Simulation summary

formula & symmetry & case & functional & remark & result & experiment \\
\hline
IrF3 (iridium(III) fluoride) & No. 12 & - & r²SCAN+rVV10 shifted to the HSE06 gap & - & index of refraction at 589 nm for light polarized perpendicular to the ab-plane 1.68; refractive index na at 589 nm 1.85; refractive index along the b axis at 589 nm 1.85 & - \\
Y3InN & Pm-3m & - & r²SCAN & - & lightness (L*) 77; a* (CIELAB colour) 4; color parameter b* 0.00; C* (CIELAB color) 4 & - \\
Rb4HoTm3Se8 & No. 166 & - & r²SCAN+rVV10 & - & energy above the hull (EAH) 0.0 meV per atom; calculated density 5.83 g/cm3 & - \\
Li3YS3 & No. 148 & - & r²SCAN & - & calculated E_gap 3.39 eV & - \\
La6BiAs5 & No. 12 & - & r²SCAN+rVV10 & - & calculated E_gap 0.00 eV & - \\
AlO(OH) (aluminium oxide hydroxide) & No. 36 & - & r²SCAN+rVV10 & - & rate of change of the band gap with pressure 88.6 meV/GPa; calculated band gap volume deformation potential -9.10 eV; calculated direct-gap volume deformation potential aV -9.12 eV; modulus of hydrostatic compression 103 GPa & AlO(OH) (Pmn21): bulk modulus 162.9 GPa (single crystal, Brillouin scattering) \\
LaNi4P12 & No. 204 & - & r²SCAN & - & bulk modulus B 126 GPa & - \\
Sb(0001)/zabuyelite-type Li2CO3(001) & - & - & r²SCAN+rVV10 & this method failed a lab check: a work of adhesion's change between two substrates & work of separation W_sep 0.21 J m⁻²; work of adhesion Wad (at most 2γ_metal) 0.21 J m⁻²; Young–Dupré contact angle 107 deg & - \\
RbCr(SeO4)2 & No. 147 & - & r²SCAN & - & average electron effective mass 7.30 m_0 & - \\
titanite-type CaAlTaO5 & - & O vacancy (V_O), at (0.19, 0.44, 0.91), Wyckoff 8f, defect E_form minimized over allowed chemical potentials & r²SCAN with HSE06 band edges & - & E_form at the VBM (q = +2) -6.22 eV; E_form at the VBM (q = +1) -1.73 eV; E_form at the VBM (q = 0) 2.05 eV; E_form at the VBM (q = -1) 7.13 eV & - \\
Fe2ZrAl & No. 51 & - & r²SCAN & - & net spin moment 0.00 μ_B/atom & - \\
CdGa4P4S & No. 160 & Sm substitutional on Cd (Sm_Cd) & HSE06 & 4f levels left out & transition level ε(+/0) measured from the VBM 2.34 eV; transition level ε(+/0) measured down from the CBM 0.02 eV & - \\
CuGa4AlTe8 & No. 111 & - & r²SCAN+rVV10 and r²SCAN & - & maximum longitudinal piezoelectric stress coefficient 0.05 C/m2; maximum longitudinal piezoelectric strain coefficient 0.7 pC/N; largest shear piezoelectric modulus d 1.7 pC/N; hydrostatic d coefficient magnitude 0.0 pC/N; largest longitudinal piezoelectric voltage constant 6.6 mV m/N; maximum thickness-mode electromechanical coupling coefficient k_t² 0.0 % & - \\
Rb2UB2O7 & C2/c & - & r²SCAN & - & distance between the nearest boron and oxygen atoms 1.35 Å; distance between the nearest uranium and oxygen atoms 1.84 Å; distance between the nearest rubidium and oxygen atoms 2.85 Å & - \\
V4SiSe4S4 & No. 216 & - & r²SCAN+U and PBEsol+U & signs depend on the cell's orientation & piezoelectric coefficient e34 -0.07 C/m2; piezoelectric coefficient e36 0.12 C/m2 & - \\
Mg2In3 & No. 166 & - & r²SCAN & - & formation energy from the elements -0.09 eV/atom & - \\
ZrZnIn & Cmmm & - & r²SCAN & - & bare Drude plasma energy 3.63 eV; lowest unscreened intraband plasma energy over electric-field directions 2.95 eV; energy of the lowest plasmon mode 13.88 eV; absorptance averaged over the solar spectrum in the opaque limit 47 %; luminous transmittance T_lum for a 10 nm thin film 28 %; width of the hyperbolic region 0.00 eV & - \\
ordered PtSe1.2Te0.8 & No. 156 & [11-20] axis strained by +2.25%, remaining dimensions unchanged & HSE06+D3(BJ) & - & DOS near EF (about ±0.4 eV) 0.239 states/eV per atom; E_strain 6.525 meV per atom; uniaxial stress (+ tensile, − compressive) 4.503 GPa & - \\
ScInCrF6 & No. 5 & - & r²SCAN+U & - & formation energy from the elements -3.14 eV/atom & - \\
Cmcm NiB(010) with a P6/mmm ThNi2(0001) overlayer, lattice match 3 & - & - & r²SCAN+rVV10 & - & work of separation W_sep 3.99 J m⁻²; minimum distance across the interface d_min 1.99 Å; Φ(ThNi2) − Φ(NiB) -0.378 eV & - \\
delafossite AgScO2(01-12) surface & - & top layer O, then AgSc, from the bulk band edges & r²SCAN & - & E_vac − E_CBM 3.04 eV & - \\
Ca2IrGa12 & No. 123 & - & r²SCAN & - & ωp 4.87 eV; Fermi-surface rms average of vF 7.59 ×10⁵ m/s; ρ0λ product 17.6 ×10⁻¹⁶ Ω m²; lowest plasma frequency ωp 2.47 eV; largest principal plasma frequency 5.70 eV; ρ × λ (best axis) 13.4 ×10⁻¹⁶ Ω m² & - \\
CuTeF6 & P-1 & - & r²SCAN shifted to the HSE06 gap & - & threshold energy for direct absorption of 1 per micrometer 3.00 eV; calculated offset of the absorption onset above the band gap 0.34 eV; threshold energy for direct absorption of 10 per micrometer 3.03 eV; optical absorption coefficient for vertical transitions at a wavelength of 589 nm 0.00 per μm; ideal solar conversion efficiency of a 0.5 micron thick PV cell without phonon-assisted absorption 4.0 % & - \\
AlSbO4 & I41md & - & r²SCAN & - & vibrational free energy at 50 K 84 meV per atom; vibrational free energy at 100 K 83 meV per atom; vibrational free energy at 200 K 79 meV per atom; vibrational free energy at 298 K 68 meV per atom; vibrational free energy at 600 K 2 meV per atom; vibrational free energy at 1000 K -137 meV per atom & - \\